Simulation summary

According to HSE06, Ba3CdN2O in P4/mmm (remark: without LO-TO splitting) has a maximum zone-center phonon frequency (no LO-TO splitting) of 565 1/cm. At the r2SCAN level, wurtzite-stannite Cu2CdGeSe4 (remark: without LO-TO splitting) shows a maximum zone-center phonon frequency (no LO-TO splitting) of 269 1/cm. When Cu2CdGeSe4 (Pmn21) is measured, the highest zone-centre phonon is 277 cm⁻¹ (powder, 295 K, micro-Raman). According to HISS, tetragonal Ru6ZnSi in P4/mmm, no. 123 (remark: without LO-TO splitting) has a maximum zone-center phonon frequency (no LO-TO splitting) of 275 1/cm. According to PBEsol, HfW3C2N2 in R-3m (remark: without LO-TO splitting) has a maximum zone-center phonon frequency (no LO-TO splitting) of 658 1/cm. According to r2SCAN, Ag4SeS in P4mm (remark: without LO-TO splitting) has a maximum zone-center phonon frequency (no LO-TO splitting) of 277 1/cm. At the LDA level, GeBiTe3 in R-3 (+4.5% uniaxial strain along [1-100]) (remark: without LO-TO splitting) shows a maximum zone-center phonon frequency (no LO-TO splitting) of 285 1/cm. According to PBEsol, orthorhombic Mg2SnGeN4 in Pmn21, no. 31 (uniaxial strain ∥ [100]: -1.5%, transverse dimensions constant) (remark: without LO-TO splitting) has a maximum zone-center phonon frequency (no LO-TO splitting) of 723 1/cm. At the PET-OMat-S (machine-learned potential) level, orthorhombic Hf2VTiO8 in C222, no. 21 (remark: without LO-TO splitting) shows a maximum zone-center phonon frequency (no LO-TO splitting) of 827 1/cm.